DFT results

CsCl-type RuSi (Pm-3m), +1.5% uniaxial strain along [110] / PBE / lowest zone-centre optic mode frequency (negative when imaginary) 186.3 cm⁻¹
PbSn₂SSe₂ (P-3m1), biaxially strained by -3.6% in the (11-20) plane / PBEsol / lowest zone-centre optic mode frequency (negative when imaginary) 32.01 cm⁻¹
ZnGeN₂ (R3m) / LDA / lowest zone-centre optic mode frequency (negative when imaginary) 120.6 cm⁻¹
ZnSiN₂ (P3m1) / PBEsol / lowest zone-centre optic mode frequency (negative when imaginary) 162.1 cm⁻¹
Mn₂Au (I4/mmm) / SevenNet-0 (machine-learned potential) (remark: not the ground state; doubtful: it relaxed to a cell whose proportions differ from the given one's by over 8%) / lowest zone-centre optic mode frequency (negative when imaginary) 132.0 cm⁻¹
YGa₂ (P6/mmm), +3.6% biaxial strain parallel to (0001), zero out-of-plane strain / PET-OMAD-S (machine-learned potential) / lowest zone-centre optic mode frequency (negative when imaginary) -27.53 cm⁻¹
rock-salt CaSe (Fm-3m), +2% biaxial strain in the (001) plane / PBEsol / lowest zone-centre optic mode frequency (negative when imaginary) 156.3 cm⁻¹ / directionally averaged lattice thermal conductivity κ_L at 300 K 11.62 W/(m K) / lattice thermal conductivity κ_⊥ (normal to c) at 300 K 10.43 W/(m K) / c-axis lattice thermal conductivity at 300 K 13.99 W/(m K) / mean κ_lat of the monoisotopic crystal at T = 300 K 12.48 W/(m K)
ordered Ga₀.₅In₀.₅N (I-42d) / PBEsol / lowest zone-centre optic mode frequency (negative when imaginary) 137.6 cm⁻¹ / directionally averaged lattice thermal conductivity κ_L at 300 K 58.51 W/(m K) / lattice thermal conductivity κ_⊥ (normal to c) at 300 K 58.78 W/(m K) / c-axis lattice thermal conductivity at 300 K 57.96 W/(m K) / mean κ_lat of the monoisotopic crystal at T = 300 K 61.33 W/(m K)
α-LiAlO2 (R-3m), -4.5% uniaxial strain along [0001] / PBEsol / lowest zone-centre optic mode frequency (negative when imaginary) 303.3 cm⁻¹ / directionally averaged lattice thermal conductivity κ_L at 300 K 28.95 W/(m K) / lattice thermal conductivity κ_⊥ (normal to c) at 300 K 36.98 W/(m K) / c-axis lattice thermal conductivity at 300 K 12.90 W/(m K) / mean κ_lat of the monoisotopic crystal at T = 300 K 30.57 W/(m K); vs measured: unstrained LiAlO2 (P41212): thermal conductivity = 13.5 W/(m K) (300 K, experimental value quoted from Ortiz et al.)
ScGaAl₂N₄ (R3m) / PET-MAD-S 1.6 (machine-learned potential) / lowest zone-centre optic mode frequency (negative when imaginary) 133.9 cm⁻¹
KS₃Cl (R3m) / MACE-MPA-0 (machine-learned potential) / lowest zone-centre optic mode frequency (negative when imaginary) -34.99 cm⁻¹
HfMoSi (P3m1) / PET-MAD-S 1.6 (machine-learned potential) / lowest zone-centre optic mode frequency (negative when imaginary) 123.0 cm⁻¹